With r2SCAN meta-GGA, we obtain for the (10-11) surface plane of AsCuEu (P6_3/mmc, #194) (half a plane of Eu termination above Cu) a WF of 2.43 eV. With DFT (PBEsol), we obtain for CuAlS2 (P42/m) a volume of 22.4 Å³/atom. When CuAlS2 (I-42d) is measured, the volume is 18.57 Å³/atom (diffraction). With r2SCAN meta-GGA, we obtain for AgAlTi2 (P4/mmm, #123) a maximum ρλ over the transport axes of 37.2 ×10⁻¹⁶ Ω m². Calculations on amorphous Zr42Hf24Al18Ta16 oxide with r2SCAN meta-GGA (remark: a learned potential made the glass) yield an εs of 18.836. Calculations on AlRuSc2 (P4/mmm, #123) with r2SCAN meta-GGA yield a maximum ρλ over the transport axes of 17.8 ×10⁻¹⁶ Ω m². With DFT-LDA, we obtain for AsCuZr4 (P4/mcc, #124) (remark: doubtful: it includes the strain energy of another functional's geometry) an enthalpy of formation of -0.50 eV/atom. Calculations on ordered Zr0.25Ti0.75Ru (Pmmm, #47) with r2SCAN meta-GGA yield an elastic modulus c11 of 416 GPa, an elastic modulus c12 of 115 GPa, an elastic modulus c13 of 117 GPa, an elastic modulus c22 of 354 GPa, an elastic modulus c23 of 181 GPa and an elastic modulus c33 of 351 GPa. Calculations on SnO2(101) covered by Au(001) with r²SCAN+rVV10 with HSE06 band edges yield a ΦBn of 0.144 eV. Experiment gives Au on SnO2 a Schottky barrier for electrons of 0.98 eV (298 K, photoresponse). Calculations on ClCoF2 (P-1, #2) with r²SCAN+U+rVV10 yield an E_above_hull of 83 meV atom⁻¹ and a density of 3.39 g/cc. Calculations on electron carriers in SeZn (R3m, #160) with r²SCAN + SOC yield a Seebeck coefficient (1e+18 cm⁻³ doping, 900 K) of -380 uV/K, a Seebeck coefficient (1e+19 cm⁻³ doping, 900 K) of -193 uV/K and a Seebeck coefficient (1e+20 cm⁻³ doping, 900 K) of -66 uV/K. With r²SCAN + SOC, we obtain for electron carriers in In2Se3TeZn (P1, #1) a maximum power factor per unit relaxation time (PF/τ) for Seebeck magnitudes ≥ 100 μV/K at 300 K of 1.5 ×10¹⁰ W/(m K² s), a maximum power factor per unit relaxation time (PF/τ) for Seebeck magnitudes ≥ 100 μV/K at 600 K of 4.0 ×10¹⁰ W/(m K² s) and a maximum power factor per unit relaxation time (PF/τ) for Seebeck magnitudes ≥ 100 μV/K at 900 K of 9.7 ×10¹⁰ W/(m K² s). Calculations on Ga3SnSr4 (Pmm2, #25) with r2SCAN meta-GGA yield an average Bader charge of Sr of 1.31 e, an average Bader charge of Ga of -1.25 e and an average Bader charge of Sn of -1.51 e. With r2SCAN meta-GGA, we obtain for Mg4Pd3 (R-3, #148) an interband imaginary permittivity ε″ at 0.5 eV of 132, an interband imaginary permittivity ε″ at 0.75 eV of 35, an interband imaginary permittivity ε″ at 1 eV of 14, an interband imaginary permittivity ε″ at 1.25 eV of 7.3, an interband imaginary permittivity ε″ at 1.5 eV of 4.5 and an interband imaginary permittivity ε″ at 2 eV of 4.4. With r2SCAN meta-GGA, we obtain for Mg3In4Ga (I4/mmm) a L* (CIELAB colour) of 95, an a* (CIELAB colour) of 0.00, a CIELAB b* (+ yellow, − blue) of 0.00 and a chroma C* of 0.00. With r²SCAN+U+rVV10, we obtain for Cl7In2Mn2Tl (C2/m, #12) an E_above_hull of 30 meV atom⁻¹, a density of 4.13 g/cc and a formation energy with SOC of -1.298 eV/atom. Calculations on AlBa12Zn6 (Im-3, #204) with r2SCAN meta-GGA yield a shear modulus of 7.4 GPa, a Young's modulus (Y) of 18.8 GPa, a transverse contraction ratio of 0.28, a density of 4.26 g/cc, a bulk modulus (K) of 14.0 GPa and a universal anisotropy factor AU of 0.00. With r²SCAN + SOC, we obtain for electron carriers in BiCa2IrO8 (Cmmm, #65) (remark: The undoped crystal's own electrons and holes change the coefficient by 10 μV/K or more up to 10¹⁸ per cm³ at 300 K, up to 10²⁰ at 600 K and up to 10²¹ at 900 K, and the second set's often at heavier doping and lower temperature too. Those values, of which some even have their sign reversed, hang on the gap, and on giving electrons and holes the same relaxation time. r2SCAN usually makes a gap too narrow. HSE06 gives these bands a gap of 1.25 eV) a maximum S²σ/τ at 300 K of 14 ×10¹⁰ W/(m K² s), a maximum S²σ/τ at 600 K of 12 ×10¹⁰ W/(m K² s) and a maximum S²σ/τ at 900 K of 7.6 ×10¹⁰ W/(m K² s). Calculations on K2(NO2)(NO3) (P1) with r²SCAN + SOC yield an energy separation of the spin-split valence bands of 1 meV and a conduction-band spin splitting Δc of 1 meV. Calculations on Mo2FeNi3 (P63/mmc) with r2SCAN meta-GGA yield a density of states at the Fermi level of 0.61 per eV per atom. With HSE06 hybrid DFT, we obtain for HfSe4Te (P2/m, #10) a calculated band gap of 1.20 eV. With r2SCAN meta-GGA, we obtain for PtRh5Zn6 (Cmmm, #65) an elastic modulus c11 of 326 GPa, an elastic modulus c12 of 103 GPa, an elastic modulus c13 of 161 GPa, an elastic modulus c22 of 326 GPa, an elastic modulus c23 of 161 GPa and an elastic modulus c33 of 267 GPa. With r2SCAN meta-GGA, we obtain for BaInPd2Si (P4/nmm, #129) (remark: metallic, and in good metals electrons carry most of the heat) a bulk modulus divided by modulus of rigidity of 4.21, a longitudinal sound velocity vL of 3.78 km/s, a vt of 1.61 km/s, an average sound velocity of 1.82 km/s, a ΘD of 193 K and a minimal lattice thermal conductivity (k_min) of 0.50 W m-1 K-1. Calculations on the W(Hf)-Al(Zr) complex in ordered Hf0.5Zr0.5O2 (Pc, #7) (ordered mixed crystal) with r2SCAN meta-GGA yield a charge-state transition level (2+/+) referenced to the VBM of 0.09 eV, a charge-state transition level (+/0) referenced to the VBM of 2.74 eV, an acceptor ionization energy (0/-) of 3.09 eV, a charge-state transition level (-/2-) referenced to the VBM of 3.96 eV and a charge-state transition level (2-/3-) referenced to the VBM of 4.20 eV. With r2SCAN meta-GGA, we obtain for C3Hf8N2 (C2/m, #12) a volume of 14.8 Å³/atom. With r2SCAN meta-GGA, we obtain for Mo3Si on Si(001), with segregated In an interface energy E_int of 1.54 J m⁻². Calculations on Ge on B's site in SmBO3 (P-1) (site 2i at 0.02 0.79 0.24) with HSE06 hybrid DFT (remark: 4f levels left out) yield a charge-state transition level (+/-) referenced to the VBM of 3.41 eV and a charge-state transition level (+/-) under the CBM of 3.56 eV. With r²SCAN + SOC, we obtain for Cl6CuLuRb2 (Fm-3m, #225) an energy separation of the spin-split valence bands of 0.00 meV, a valence-band spin-splitting constant of 0.00 eV Å, a conduction-band spin splitting Δc of 0.00 meV and a CB spin-splitting coefficient α of 0.00 eV Å. With OFR2, we obtain for GeMn2V (P4/mmm, #123) ((100) in-plane biaxial strain of +2.4%) (remark: doubtful) a density of states within about 0.2 eV of the Fermi energy of 0.561 states/eV per atom, a mean magnitude of the group velocity on the Fermi surface of 2.505 10⁵ m/s, a spin polarization near the Fermi level of -87.03 %, a maximum site-projected spin moment of 1.004 Bohr magnetons, a strain-induced change in total energy of 15.68 meV atom⁻¹ and a ⟨σ∥⟩ (tension positive) of 8.884 GPa. With r²SCAN+rVV10, we obtain for InK2LiP2 (Ibam, #72) a closest In–P contact distance of 2.62 Å, a closest Li–P contact distance of 2.69 Å and a closest K–P contact distance of 3.30 Å. With HSE06 hybrid DFT, we obtain for TiVIr6 (P-6m2) (at 10 GPa) a density of states within about 0.2 eV of the Fermi energy of 0.326 states/eV per atom. Calculations on YMgNi4 (F-43m) with r2SCAN meta-GGA (remark: the magnetic order is undecided) yield a net spin moment of 0.08 μ_B/atom. Calculations on BrGeLaMg (R-3m, #166) with r²SCAN+rVV10 yield a closest Mg–Ge contact distance of 2.74 Å, a closest La–Ge contact distance of 3.04 Å and a closest La–Br contact distance of 3.12 Å.